Q: What does rev-vdW-DF2 give for β-CSi?
A: The isotropic shear modulus is 188 GPa, the isotropic modulus of elasticity E is 436 GPa, the Poisson coefficient ν in the isotropic approximation is 0.161, the C11 is 385 GPa, the C12 is 129 GPa and the C13 is 129 GPa.
In experiments on CSi (F-43m), the shear modulus is 192 GPa (zinc blende (3C, beta), quoted earlier experiment), the Young's modulus is 460 GPa (β, single crystal, nanoindentation), the Poisson's ratio is 0.16 (β, cubic, polycrystal, chemical vapor deposited), the C11 is 390 GPa (cubic) and the C12 is 142 GPa (β, single crystal, 298 K).

Task: estimate the revPBE result for wurtzite-derived BeN2Si.
Answer: isotropic shear modulus 170 GPa, isotropic modulus of elasticity E 402 GPa, Poisson coefficient ν in the isotropic approximation 0.186, C11 476 GPa, C12 112 GPa and C13 73.1 GPa

Task: estimate the LDA result for sanmartinite (O4WZn).
Answer: isotropic shear modulus 63.3 GPa, isotropic modulus of elasticity E 170 GPa, Poisson coefficient ν in the isotropic approximation 0.341, C11 254 GPa, C12 134 GPa and C13 137 GPa

Task: estimate the vdW-DF2 result for SrIn2As2 in P63/mmc.
Answer: isotropic shear modulus 23.2 GPa, isotropic modulus of elasticity E 56.5 GPa, Poisson coefficient ν in the isotropic approximation 0.216, C11 64.8 GPa, C12 14.0 GPa and C13 18.8 GPa

Q: What does PBE+D3 give for O13V6 in #12?
A: The isotropic shear modulus is 67.1 GPa, the isotropic modulus of elasticity E is 178 GPa, the Poisson coefficient ν in the isotropic approximation is 0.328, the C11 is 285 GPa, the C12 is 164 GPa and the C13 is 95.1 GPa.

Q: What does PBE give for TeZn?
A: The isotropic shear modulus is 22.5 GPa, the isotropic modulus of elasticity E is 57.5 GPa, the Poisson coefficient ν in the isotropic approximation is 0.278, the C11 is 62.9 GPa, the C12 is 33.2 GPa and the C13 is 33.2 GPa.
Experimentally, it has a shear modulus of 23.4 GPa, a Young's modulus of 61.1 GPa, a Poisson's ratio of 0.3 (isotropic average of measured elastic constants), a C11 of 72.2 GPa (cubic) and a C12 of 40.8 GPa (zincblende, 298 K).

Task: estimate the PBE+D3 result for BiCuOSe in #129.
Answer: isotropic shear modulus 36.3 GPa, isotropic modulus of elasticity E 95.6 GPa, Poisson coefficient ν in the isotropic approximation 0.316, C11 152 GPa, C12 68.9 GPa and C13 64.4 GPa
In the lab, it shows a Young's modulus of 78.8 GPa (powder, 300 K) and a Poisson's ratio of 0.25 (298 K).

Q: What does SCAN give for Al2MnO4 spinel?
A: The isotropic shear modulus is 83.4 GPa, the isotropic modulus of elasticity E is 220 GPa, the Poisson coefficient ν in the isotropic approximation is 0.319, the C11 is 281 GPa, the C12 is 163 GPa and the C13 is 163 GPa.
In the lab, it shows a shear modulus of 88.7 GPa (single crystal, Brillouin scattering), a C11 of 271.3 GPa (single crystal, Brillouin scattering) and a C12 of 164.8 GPa (single crystal, Brillouin scattering).

Q: What does SCAN give for zincblende CdS?
A: The isotropic shear modulus is 17.7 GPa, the isotropic modulus of elasticity E is 48.4 GPa, the Poisson coefficient ν in the isotropic approximation is 0.369, the C11 is 74.2 GPa, the C12 is 55.2 GPa and the C13 is 55.2 GPa.
In the lab, CdS (P63mc) shows a shear modulus of 15 GPa. In the lab, CdS (hexagonal, P63mc) shows a Young's modulus of 42 GPa (polycrystal, 293 K) and a Poisson's ratio of 0.38 (293 K, polycrystal average from single-crystal data).

Task: estimate the r2SCANh result for NaCl-type CaTe.
Answer: isotropic shear modulus 26.7 GPa, isotropic modulus of elasticity E 65.7 GPa, Poisson coefficient ν in the isotropic approximation 0.228, C11 90.8 GPa, C12 15.0 GPa and C13 15.0 GPa

Task: estimate the r2SCAN0 result for ErO4V in #141.
Answer: isotropic shear modulus 61.0 GPa, isotropic modulus of elasticity E 162 GPa, Poisson coefficient ν in the isotropic approximation 0.328, C11 287 GPa, C12 55.9 GPa and C13 97.8 GPa
In experiments on it, the C11 is 256.6 GPa (Brillouin scattering), the C12 is 53 GPa (Brillouin scattering) and the C13 is 79 GPa (Brillouin scattering).